Calculated properties

Ca4RhAg2 (space group R-3m, #166) by r²SCAN -> reflectance (450 nm) 66 %, reflectance (550 nm) 65 %, reflectance (633 nm) 65 %, reflectance (650 nm) 65 %
Mg5(BO3)3F (space group Pnma, #62) by r²SCAN -> energy of formation -3.0 eV per atom
TlRbSn2O3 (space group R-3m, #166) by MACE-MPA-0 (machine-learned potential) -> elastic constant C44 4.24 GPa, Poisson's ratio (Hill average) 0.229
K2Nd2US6 (space group C2/m, #12) by r2SCAN+rVV10 -> net moment without 4f moments 0.00 μB per formula unit
Cu2O(111) on ScAlN2(100) [wurtzite (11-20)] by r2SCAN+rVV10 -> work of separation 2.01 J/m², shortest distance across 1.78 Å, interface dipole 0.00 eV
Ti2Ga3B (space group Imm2, #44) by PET-OMat-S (machine-learned potential) -> energy of formation -0.2 eV per atom
KGd(CO3)F2 (space group Fddd) by r²SCAN -> electron density of states mass 10 m_e, effective density of conduction states at 300 K 8.1e+20 per cm³, distance to the next conduction band of its spin 0.00 eV, distance to the conduction bottom of the other spin 0.99 eV, hole mass 11 m_e, hole density of states mass 10 m_e
Li4Ge4As3P (space group R3m, #160) by PET-OMat-S (machine-learned potential) -> bulk modulus 33 GPa
C6H5ClN2O2 (space group Pc, #7), P = 0.5 GPa by revPBE0 -> computed smallest direct gap 3.178 eV
La3Ni2Zn2 (space group C2/m, #12) by r²SCAN -> colour CIELAB (L*) 80, colour CIELAB (a*) 2, colour CIELAB (b*) 1, colour CIELAB (C*) 2
Rb3Ag2SrF9 (space group C2/m, #12) by r2SCAN shifted to the HSE06 gap -> onset of direct absorption at 10 per μm 1.04 eV, efficiency of an ideal solar cell 0.5 μm thick by direct absorption 23.8 %
Ra2La2MgTi3O12 (space group R-3m, #166) by r²SCAN -> mean electron mass 1.40 electron masses
LaYSbBi (space group R3m), +2% uniaxial strain along [11-20], other dimensions held by BEEF-vdW -> computed band gap 0.0 eV
CaMo2O7 (space group P21, #4) by r²SCAN -> energy of formation -2.4 eV per atom
MgRuNiAl (space group F-43m, #216) by PET-OMat-S (machine-learned potential) -> shear modulus (Hill average) 80.52 GPa, Young's modulus (Hill average) 203.9 GPa, elastic constant C11 230.1 GPa, elastic constant C12 103.0 GPa, elastic constant C44 94.36 GPa, Poisson's ratio (Hill average) 0.266
As2S1.125Se1.875 (space group P21/c, #14), randomly substituted solid solution by HSE -> computed band gap with spin-orbit coupling 2.19 eV, computed least direct gap 2.53 eV, computed gap bowing 0.35 eV
Ca3PdSi3 (space group Cmcm) by r²SCAN -> colour CIELAB (L*) 76, colour CIELAB (a*) -1, colour CIELAB (b*) 3, colour CIELAB (C*) 4
TlScI4 (space group C2/m) by HSE -> computed least direct gap 2.10 eV, computed band gap with spin-orbit coupling 1.77 eV, computed least direct gap with spin-orbit coupling 1.93 eV
calcium fluoride (space group Fm-3m, #225) by vdW-DF-cx -> bulk modulus 83 GPa [experimental value: bulk modulus = 84.5 GPa (298 K, ultrasonic pulse superposition)]
(11-24)-oriented AcInGa surface (space group P63mc, #186) by r2SCAN+rVV10 -> surface energy 1.1 J/m²
MnZn3 (space group P63/mmc) by r²SCAN -> permittivity at 633 nm (ε1) -4.8, permittivity at 633 nm (ε2) 11
indium gallium zinc oxide (space group R3m, #160), As on the O site, Wyckoff position 3a (0, 0, 0.36) by r2SCAN with HSE06 band edges (remark: further charges may be stable) -> transition level above valence band (0/-1) 2.63 eV, transition level below conduction band (0/-1) 0.37 eV
(100)-oriented BaMnP surface (space group P4/nmm, #129), 7.5 Å thin film by GGA-PBEsol -> computed band gap 0.0 eV
BaNiSi3 (space group Cmcm, #63) by r²SCAN -> shear modulus 51.7 GPa, Young's modulus 127 GPa, Poisson ratio 0.23, density 5.00 g/cm³, hydrostatic bulk modulus 79.0 GPa, universal anisotropy index 0.67
orthorhombic Gd2TiO5 by r²SCAN -> rms displacement at 298 K (O, a) 0.082 Å, rms displacement at 298 K (O, b) 0.075 Å, rms displacement at 298 K (O, c) 0.084 Å
V8Pt (space group I4/mmm) by r²SCAN -> unscreened plasma energy of free electrons 4.60 eV, least unscreened plasma energy over polarisations 4.03 eV, lowest plasmon 10.55 eV, plasmonic quality −ε1/ε2 at 633 nm 0.19, sunlight absorbed by an opaque piece 35 %, daylight through a 10 nm film 19 %
LaIr (space group Cmcm, #63) by r²SCAN -> shear modulus 23.3 GPa, Young's modulus 64.4 GPa, Poisson ratio 0.39, density 11.5 g/cm³, hydrostatic bulk modulus 92.8 GPa, universal anisotropy index 0.73
Na2CaPuF8 (space group I-4m2, #119) by HSE -> computed band gap 3.9 eV
NaPb3 (space group Pm-3m), (100) surface, ending in 2 Pb over NaPb by r²SCAN -> work function 4.2 eV
NaZnAl (space group Pnma, #62) by r²SCAN -> computed band gap 0.0 eV
Rb2CuAlP2 (space group Ibam, #72) by r2SCAN+rVV10 -> hole mass (along c) 0.40 m_e, hole mass (along a) 0.46 m_e, hole mass (along b) 19 m_e
K3Sm(PO4)2 (space group P21/m) by r²SCAN -> electrons per atom (filled shells, O 2p) 5.1, band centre from the valence band top (filled shells, O 2p) -2.41 eV